Simulation summary

- antimony arsenide (SbAs) (space group P63mc, #186): at 0 K, r²SCAN+rVV10 largest clamped electro-optic coefficient 4.89 pm/V, maximum n³r (clamped) 45.1 pm/V, best-direction ratio of clamped n³r to the dielectric constant along the field 10.25 pm/V
- CaGeP2 (space group Pna21, #33): r²SCAN+rVV10 mass per unit volume 3.20 g/cm3, energy relative to competing phases 86 meV/atom, atomization energy per atom 3.99 eV per atom
- Cd2MgZnSeTe3 (space group Pmm2, #25), superlattice with 2/2 periodicity: DFT-PBE mean interatomic distance between magnesium and its 4 nearest neighbouring atoms 2.760 Å
- HfTa2C3 (space group P-3m1, #164): DFT (LDA) mean density of states in a window of roughly ±0.2 eV centred on E_F 0.269 states/eV per atom
- NiV3S6 (space group P-1, #2): DFT-r2SCAN mass per unit volume 4.01 g/cm3, energy relative to competing phases 36 meV/atom, atomization energy per atom 4.65 eV per atom, Fermi-level density of states 0.42 per eV per atom
- −1.5% strained Pt(111): VASP (RPBE) ε_d -2.04 eV, minimum energy change for swapping with a second-layer atom 0.00 eV, upward shift of OH from the scaling line 0.29 eV, oxygen reduction overvoltage 0.577 V, hydrogen evolution overpotential 0.18 V
- greenockite (cadmium sulfide), at a pressure of 6 GPa: DFT-PBE hole effective mass m_h* harmonically averaged over directions 0.355 mₑ [measured: CdS (P63mc) at ambient pressure: hole mass 0.8 m_e (density-of-states)]
- Ag2ThF6 (space group P-62m, #189): DFT-HSE06 calculated minimum direct energy gap 4.54 eV
- Fe5Rh9Sn5 (space group I-4, #82): DFT-PBE calculated E_gap 0.00 eV
- Li2BC3 (space group P6/mmm): DFT-PBE net spin moment 0.00 Bohr magnetons per atom
- Rb2TlGaTe4 (space group I-42m, #121): DFT-r2SCAN E_f -0.76 eV per atom
- Pb2MgMoO6 (space group R3, #146): DFT-r2SCAN clamped-ion dielectric permittivity ε(∞) 6.29, frequency of the softest optical mode at the Brillouin-zone center 58 cm^-1, ω_max(Γ) with LO–TO splitting 789 cm^-1
- ordered Ga0.5Al0.5P (space group P3m1, #156): DFT-PBEsol G_H 47.78 GPa, E_VRH 120.9 GPa, C11 155.9 GPa, C12 57.12 GPa, C13 41.08 GPa
- Hf2Li (space group I4/mmm): DFT-r2SCAN C13 41.27 GPa, C33 36.21 GPa, C44 41.47 GPa, direction-averaged Drude plasma frequency 3.615 eV, intraband plasma energy for polarisation parallel to the basal plane 3.698 eV, Drude plasma energy ħω_p along the c axis 3.444 eV
- YSnP2 (space group P4/nmm): DFT-PBE net spin moment 0.00 Bohr magnetons per atom
- BaAu2 (space group P6/mmm, #191), under biaxial strain of +0.5% in the (10-10) plane: DFT-r2SCAN atomic volume 28.5 Å³ per atom [measured: unstrained BaAu2 (P6/mmm): volume 27.44 Å³/atom (diffraction)]
- HfAsNBr2 (space group P21/m, #11): r²SCAN, of the electrons alone birefringence Δn 0.529, refractive index 2.321
- In2NbO5 (space group Pnma, #62): DFT-r2SCAN mass per unit volume 6.52 g/cm3, energy relative to competing phases 142 meV/atom, atomization energy per atom 5.31 eV per atom, Fermi-level density of states 0.19 per eV per atom
- NaCl-type yttrium monoselenide: DFT-PBEsol (remark: without LO-TO splitting) ω_max(Γ) 213 cm^-1
- manganese(II) oxide (MnO) (space group P63/mmc, #194), transition: Néel: r²SCAN+U fit to orders Weiss constant from a fit to ordered spin states -468 K, magnon bandwidth from energy mapping 33 meV, magnon velocity from energy mapping 12.0 km s⁻¹ [measured: MnO (fcc, Fm-3m): Curie-Weiss temperature -610 K]
- Sc2Ga2Te5 (space group P3m1, #156): r²SCAN+D4 atomic volume 30.3 Å³ per atom
- T2-MgAl2C2 (space group P-3m1, #164), [11-20] axis strained uniaxially by -3%: HSE06@PBE calculated direct gap E_g,dir 3.661 eV
- HfV2NbN4 (space group P-6m2, #187): DFT-PBEsol lowest optical phonon frequency at Γ (imaginary shown as negative) 92.17 cm^-1
- BaScO2F (space group P4/mmm, #123): DFT-r2SCAN mass per unit volume 5.37 g/cm3, atomization energy per atom 6.24 eV per atom